Simulation summary

compound	symmetry	method	remark	calculated E_gap [eV]	observed
orthorhombic indium	#64	DFT (r2SCAN)	-	0.0	In (I4/mmm): band gap = 0 eV (a metal, no gap)
hexagonal HfSrS₂	#194	hybrid DFT (HSE06)	-	0.1	-
trigonal RhLiRb₂H₆	#164	r²SCAN+rVV10	-	3.6	-
Th2Ni17-type Co₁₇Lu₂	-	DFT (r2SCAN)	-	0.0	-
hexagonal NiBaP	#194	DFT (r2SCAN)	-	0.0	-
hexagonal Tb(OH)3	P63/m	hybrid DFT (HSE06)	4f levels left out	5.6	-
γ-indium monoselenide	#160	GW (G₀W₀@r²SCAN)	-	1.4	band gap = 1.32 eV (rhombohedral, indirect)
orthorhombic barium borate	#19	DD-r²SCANH with spin-orbit coupling	-	8.5	BaB2O4 (R3c): band gap = 6.2 eV (direct)
cubic Li₂NaP	#225	hybrid DFT (HSE06)	-	2.1	-
zinc-blende InP	F-43m	HSE06@PBE	-	1.3	band gap = 1.3 eV (sphalerite)
trigonal ZrCs₂As₂O₆	#164	hybrid DFT (HSE06)	-	4.4	-
RhNiAl2	P4/mmm	SCAN	-	0.0	-
rhombohedral dichromium trisulfide	#148	hybrid DFT (HSE06)	-	1.3	band gap = 0.98 eV (powder, UV-Vis absorption)
cubic Hg₂S	#224	WC	-	0.0	-
monoclinic Ni₇O₈	#12	PBE+U	-	0.0	-
tetragonal ordered Ge₀.₅Si₀.₅S₂	#82	DFT (r2SCAN)	-	2.8	-